Simulation summary

1. Ba2GdAlSe5 (P-1): r2SCAN+rVV10 number of electrons in occupied 5p states per Ba atom 6.0, centroid of the occupied Ba 5p PDOS (E_VBM = 0) -12.27 eV, number of electrons in occupied 5d states per Gd atom 1.8, number of electrons in occupied 4f states per Gd atom 7.1, centroid of the occupied Gd 4f PDOS (E_VBM = 0) -4.40 eV, number of electrons in occupied 3p states per Al atom 1.8
2. w-indium(III) nitride, uniaxially strained by -0.8% along [11-20]: DFT (PBEsol) (remark: without LO-TO splitting) highest phonon wavenumber at q = 0 (without LO–TO splitting) 564 cm^-1 [experimental value: InN (F-43m): highest zone-centre phonon = 457 cm⁻¹ (film, Raman scattering)]
3. C13H9CoNO5 (C2/c): r2SCAN+rVV10 spontaneous magnetization 0.11 T
4. Ba2YAg5S6 (C2/m), (31-1) surface plane, terminated by S over Ag, from the bulk band edges: DFT (r2SCAN) surface ionisation energy 4.79 eV
5. Au6Al (R-3), at 20 GPa: SevenNet-l3i5 (machine-learned potential) mean atomic volume 15.9 Å³ per atom
6. Dy4Sb3 (I-43d): DFT (r2SCAN) electron-phonon resistivity at 300 K 120.0 μΩ cm
7. SnO2 (Pnma), (001) surface, 11.3 Å film: PBEsol+D3 surface ionisation energy 8.13 eV [experimental value: SnO2 (rutile, P42/mnm): surface ionisation energy = 8.5 eV]
8. Y4PSe3 (I4/mmm): DFT (r2SCAN) C11 211 GPa, C12 25.7 GPa, C13 26.1 GPa, C33 180 GPa, C44 30.6 GPa, C66 30.7 GPa
9. SrMg2PbGe (I4mm): vdW-DF2 (remark: doubtful: the average over energy may be far from the value at the Fermi level itself, and can even change the other way) DOS within ~0.4 eV of EF 0.357 states/eV per atom
10. RhPt9Sn2 (P4/mmm): DFT (r2SCAN) site-resolved magnetic moment (Rh) 1.30 μB
11. thallous iodate (R3m): DFT (r2SCAN) me* (∥ ab) 0.52 m_e, electron effective mass me* along the c direction 0.57 m_e
12. LaAgZn2Al (Imm2): DFT (r2SCAN) density of states at the Fermi level 0.54 per eV per atom
13. ReH7C2O5 (P-1): r2SCAN+rVV10 energy above the ground-state hull 192 meV atom⁻¹, crystal binding energy relative to isolated atoms 4.41 eV atom⁻¹, volumetric mass density 3.70 g/cc, ΔEf with SOC -0.806 eV atom⁻¹
14. BaCoRhO6 (P1): r2SCAN+U phonon contribution to the Helmholtz free energy (T = 50 K) 67 meV atom⁻¹, phonon contribution to the Helmholtz free energy (T = 100 K) 65 meV atom⁻¹, phonon contribution to the Helmholtz free energy (T = 200 K) 55 meV atom⁻¹, phonon contribution to the Helmholtz free energy (T = 298 K) 38 meV atom⁻¹, phonon contribution to the Helmholtz free energy (T = 600 K) -50 meV atom⁻¹, phonon contribution to the Helmholtz free energy (T = 1000 K) -223 meV atom⁻¹
15. half-Heusler ScAuSn (F-43m): HSE06 + SOC undoped conductivity σ divided by scattering time τ at 300 K 0.13 ×10¹⁸ per Ω m s, undoped conductivity σ divided by scattering time τ at 600 K 1.7 ×10¹⁸ per Ω m s, undoped conductivity σ divided by scattering time τ at 900 K 5.0 ×10¹⁸ per Ω m s
16. SrRhGe3 (I4mm), (001) surface plane, terminated by half a layer of Sr over Rh: DFT (r2SCAN) E_vac − EF 2.20 eV
17. Hf2PtSe3Te3 (Cm), uniaxially strained by -1% along [010]: r2SCAN+D3(BJ) frequency of the lowest Γ-point optical mode (negative values denote imaginary frequencies) 39.21 cm^-1
18. Mg2NiCuGa4 (Amm2): DFT (r2SCAN) Bader partial charge averaged over Mg sites 1.60 e, Bader partial charge averaged over Ni sites -1.02 e, Bader partial charge averaged over Cu sites -0.93 e, Bader partial charge averaged over Ga sites -0.31 e
19. LuCoO2 (R-3m): r2SCAN+U number of electrons in occupied 2p states per O atom 5.0, centroid of the occupied O 2p PDOS (E_VBM = 0) -5.10 eV
20. PbCN2 (Pnma): r2SCAN+rVV10 mass-specific isochoric heat capacity at 298 K 0.287 J/(g K)
21. Mg2Co12As7 (P-6): DFT (r2SCAN) number of electrons in occupied 3d states per Co atom 8.0, EF-referenced center of mass of the occupied Co 3d partial DOS -2.05 eV, number of electrons in occupied 4s states per As atom 1.6, EF-referenced center of mass of the occupied As 4s partial DOS -12.73 eV, number of electrons in occupied 4p states per As atom 3.9, EF-referenced center of mass of the occupied As 4p partial DOS -5.22 eV
22. YZr2N3 (I4/mmm): DFT (r2SCAN) shear modulus 159 GPa, elastic modulus (E) 386 GPa, Poisson's ratio 0.22, volumetric mass density 6.77 g/cc, modulus of hydrostatic compression 226 GPa, universal elastic anisotropy (AU) 0.08
23. Bi4Cu8O4S7 (I4/mmm): r2SCAN+rVV10 volumetric mass density 7.38 g/cc, E_compound − E_competing phases 52 meV atom⁻¹, crystal binding energy relative to isolated atoms 3.91 eV atom⁻¹, total density of states (TDOS) at EF 0.38 per eV per atom
24. Pt2Ni3Si4 (P3m1): hybrid DFT (HSE06) (remark: doubtful: it relaxed to a cell whose proportions differ from the given one's by over 8%) calculated band-gap energy 0.00 eV